Calculated properties

Calculations on Mn3Si (Fm-3m) with DFT (PBEsol) (remark: doubtful) yield a cell volume per atom of 10.8 Å³/atom. Measurements on it find a volume of 11.71 Å³/atom (diffraction). With DFT (PBEsol), we obtain for W5Ta (Cmmm) ([001] axis strained uniaxially by -2.4%) a cell volume per atom of 15.8 Å³/atom. Calculations on NiZrHf (Cm) with DFT (r2SCAN) yield an ωp of 2.90 eV, an rms Fermi velocity ⟨v_F²⟩^(1/2) of 2.57 ×10⁵ m/s, a figure of merit ρ0λ of 16.1 ×10⁻¹⁶ Ω m², a lowest plasma frequency ωp of 2.38 eV, a maximum Drude plasma frequency of 3.39 eV and a resistivity × MFP along the best axis of 12.3 ×10⁻¹⁶ Ω m². Calculations on Cu3Ba2O4Br2 (I4/mmm) with DFT (r2SCAN) yield an O atomic magnetic moment μ(O) of 0.08 μ_B. Calculations on BiHfSc (I4/mmm) with DFT (r2SCAN) yield a number of electrons in occupied 6p states per Bi atom of 3.8 and a normalized first moment of the occupied Bi 6p projected density of states about EF of -3.47 eV. With DFT (r2SCAN), we obtain for monoclinic sodium hexafluoroscandate a first-neighbor distance r(Sc–F) of 2.01 Å and a first-neighbor distance r(Na–F) of 2.21 Å. With r2SCAN+U ΔSCF, scaled to measurement, we obtain for lanthanum oxyorthosilicate (La2SiO5) (P2_1/c) an estimated lowest 4f→5d absorption energy of Ce³⁺ of 3.47 eV. Calculations on Cd2K3SbO6 (C2/m) with r2SCAN shifted to the HSE06 gap yield a threshold energy for direct absorption of 1 per micrometer of 4.15 eV, a calculated absorption onset energy minus bandgap of 0.82 eV, a threshold energy for direct absorption of 10 per micrometer of 4.70 eV, a direct optical absorption coefficient α at λ = 589 nm of 0.00 per μm and a maximum theoretical PV efficiency for a 0.5-micrometer-thick absorber (direct absorption only) of 0.3 %. With r2SCAN+rVV10, we obtain for La8As3Se5 (R-3m) a number of electrons in occupied 5d states per La atom of 2.0, a number of electrons in occupied 4f states per La atom of 0.2, a normalized first moment of the occupied La 4f projected density of states about EF of -2.36 eV, a number of electrons in occupied 4s states per As atom of 1.4, a normalized first moment of the occupied As 4s projected density of states about EF of -10.65 eV and a number of electrons in occupied 4p states per As atom of 3.7. With DFT (r2SCAN), we obtain for ScIn2S4 (Imma) a small-sphere absorption in water over the 400–700 nm range of 4.6 μm²/μm³ and a small-sphere absorption in water over the 700–1350 nm range of 17 μm²/μm³. With r2SCAN+rVV10, we obtain for Ga2CdSiAs4 (I-42m) a shear modulus of 41 GPa and a modulus of elasticity in tension of 103 GPa. Calculations on CuPtNiMn (F-43m) with DFT (r2SCAN) yield a saturation magnetization of 1.05 T and a spin polarization at the Fermi level of -21 %. With r2SCAN shifted to the HSE06 gap, we obtain for Er(HSO4)3 (P21/c) a refractive index (589 nm, nearly ⊥ ab plane) of 1.59, a b-axis refractive index at 589 nm of 1.60 and a refractive index at 589 nm in a direction 7° from the a axis of 1.62. Calculations on B_Si in InAgSiSe4 (I-4) with the study of a defect (r2SCAN, along one configuration coordinate) yield a room-temperature spectral width of the acceptor emission of 0.44 eV and a Huang–Rhys parameter S of the defect center of 24.1. With DFT (r2SCAN), we obtain for Pt3FeLa2Si4 (P-4m2) an ωp of 2.05 eV, an rms Fermi velocity ⟨v_F²⟩^(1/2) of 2.72 ×10⁵ m/s, a figure of merit ρ0λ of 36.8 ×10⁻¹⁶ Ω m², a lowest plasma frequency ωp of 1.20 eV, a maximum Drude plasma frequency of 2.37 eV and a resistivity × MFP along the best axis of 29.2 ×10⁻¹⁶ Ω m². With r2SCAN with spin–orbit coupling, we obtain for n-type carriers in delta-germanium disulfide a thermoelectric power at 300 K and a carrier density of 1e+18 cm⁻³ of -491 μV/K, a thermoelectric power at 300 K and a carrier density of 1e+19 cm⁻³ of -295 μV/K, a thermoelectric power at 300 K and a carrier density of 1e+20 cm⁻³ of -122 μV/K and a thermoelectric power at 300 K and a carrier density of 1e+21 cm⁻³ of -55 μV/K. With DFT (r2SCAN), we obtain for Sn2AlBa2 (C2/m) a DOS at the Fermi level (SOC included) of 0.46 per eV per atom. Calculations on ZnN4H8Cl2 (C2/m) with r2SCAN+rVV10 yield a square root of the a-axis mean-square displacement of Zn at 298 K of 0.153 Å, an RMS atomic displacement (Zn, b axis, 298 K) of 0.127 Å, a square root of the c-axis mean-square displacement (MSD) of Zn at 298 K of 0.098 Å, a square root of the a-axis mean-square displacement of N at 298 K of 0.136 Å, an RMS atomic displacement (N, b axis, 298 K) of 0.128 Å and a square root of the c-axis mean-square displacement (MSD) of N at 298 K of 0.108 Å. With DFT (r2SCAN), we obtain for PtPdSc (P6_3/mmc) a formation enthalpy of -1.06 eV atom⁻¹. With r2SCAN with spin–orbit coupling, we obtain for n-type carriers in Pt2BaP3 (P2_1/c) (remark: The undoped crystal's own electrons and holes change the coefficient by 10 μV/K or more up to 10¹⁸ per cm³ at 300 K, up to 10²⁰ at 600 K and up to 10²⁰ at 900 K, and the second set's often at heavier doping and lower temperature too. Those values, of which some even have their sign reversed, hang on the gap, and on giving electrons and holes the same relaxation time. r2SCAN usually makes a gap too narrow. HSE06 gives these bands a gap of 0.46 eV) a thermoelectric power at 300 K and a carrier density of 1e+18 cm⁻³ of -213 μV/K, a thermoelectric power at 300 K and a carrier density of 1e+19 cm⁻³ of -336 μV/K, a thermoelectric power at 300 K and a carrier density of 1e+20 cm⁻³ of -172 μV/K and a thermoelectric power at 300 K and a carrier density of 1e+21 cm⁻³ of -51 μV/K. With HSE06 with spin–orbit coupling, we obtain for n-type carriers in BiScB2O6 (R-3) a thermoelectric power at 300 K and a carrier density of 1e+18 cm⁻³ of -653 μV/K, a thermoelectric power at 300 K and a carrier density of 1e+19 cm⁻³ of -455 μV/K, a thermoelectric power at 300 K and a carrier density of 1e+20 cm⁻³ of -262 μV/K and a thermoelectric power at 300 K and a carrier density of 1e+21 cm⁻³ of -102 μV/K. Calculations on the Ga4TiHf (116) surface (I-4m2) with DFT (r2SCAN) yield a ΔE_ads of undissociated N2 at the r²SCAN level of -0.93 eV. With hybrid DFT (HSE06), we obtain for the Al3CuTi2 (10-10) surface (P6_3/mmc) (4.4 Å thick) a calculated energy band gap of 0.00 eV. With hybrid DFT (HSE06), we obtain for SnGa2In (Fm-3m) a cell volume per atom of 22.9 Å³/atom. With r2SCAN+U+rVV10, we obtain for VCrI4 (P-1) a formation enthalpy of -0.66 eV atom⁻¹. Calculations on holes in Mg2Nb2O7 (C2/m) with HSE06 with spin–orbit coupling yield a thermoelectric power at 300 K and a carrier density of 1e+18 cm⁻³ of 574 μV/K, a thermoelectric power at 300 K and a carrier density of 1e+19 cm⁻³ of 377 μV/K, a thermoelectric power at 300 K and a carrier density of 1e+20 cm⁻³ of 192 μV/K and a thermoelectric power at 300 K and a carrier density of 1e+21 cm⁻³ of 80 μV/K. Calculations on the AgPd3 (111) surface (Pm-3m) (9.0 Å thick) with vdW-DF-cx yield a vacuum work function of 5.17 eV. Calculations on Cl_S in platinum disulfide (PtS2) (R-3m) with r2SCAN+rVV10 with HSE06 band edges yield a (1+/0) donor level above the valence band of 1.12 eV and a donor ionization energy (1+/0) of 0.64 eV. With DFT (r2SCAN), we obtain for germanium dioxide (GeO2) (I4_1/amd) (remark: doubtful: two programs disagree under PBEsol) a formation enthalpy of -1.74 eV atom⁻¹. In the lab, GeO2 (hexagonal, P3121) shows a formation enthalpy of -551 kJ/mol (298 K). With DFT (r2SCAN), we obtain for PdZr2Hf (Cmcm) a magnetic moment of 0.00 Bohr magnetons per atom. Calculations on Sr3Ge2O7 (I4/mmm) with DFT (r2SCAN) yield a formation enthalpy of -2.62 eV atom⁻¹. With DFT (r2SCAN), we obtain for Al4PtIrBa2 (Amm2) an interband ε2 at 0.5 eV of 47, an interband ε2 at 0.75 eV of 39, an interband ε2 at 1 eV of 35, an interband ε2 at 1.25 eV of 23, an interband ε2 at 1.5 eV of 14 and an interband ε2 at 2 eV of 8.5.